half-Heusler CoTiSb / PET-OMAD-S (machine-learned potential) (remark: without LO-TO splitting) / maximum zone-center phonon frequency (no LO-TO splitting) 248 1/cm; vs experiment: highest zone-centre phonon 264 cm⁻¹ (half-Heusler, 300 K, Raman spectroscopy)
rock-salt NaCl, +1.5% (001) biaxial strain / SevenNet-0+D3(BJ) (machine-learned potential) (remark: without LO-TO splitting) / maximum zone-center phonon frequency (no LO-TO splitting) 182 1/cm; vs experiment: NaCl (Fm-3m): highest zone-centre phonon 164 cm⁻¹ (film, far-infrared transmission)
CdTlCl$_{3}$ (space group Pnma) / r²SCAN+rVV10 (remark: without LO-TO splitting) / maximum zone-center phonon frequency (no LO-TO splitting) 245 1/cm
AuK$_{2}$As (space group Cmcm) / r²SCAN+rVV10 (remark: without LO-TO splitting) / maximum zone-center phonon frequency (no LO-TO splitting) 216 1/cm
hcp Hf, under an applied pressure of 4.5 GPa / DFT (PBEsol) (remark: without LO-TO splitting) / maximum zone-center phonon frequency (no LO-TO splitting) 119 1/cm
Sc$_{2}$Se$_{3}$ (space group Immm) / r2SCAN meta-GGA (remark: without LO-TO splitting) / maximum zone-center phonon frequency (no LO-TO splitting) 279 1/cm
Ga$_{3}$NP$_{2}$ (space group P3m1) / DFT (PBEsol) (remark: without LO-TO splitting) / maximum zone-center phonon frequency (no LO-TO splitting) 570 1/cm
rock-salt LaP (space group Fm-3m), at 4 GPa / MACE-MPA-0 (machine-learned potential) (remark: without LO-TO splitting) / maximum zone-center phonon frequency (no LO-TO splitting) 188 1/cm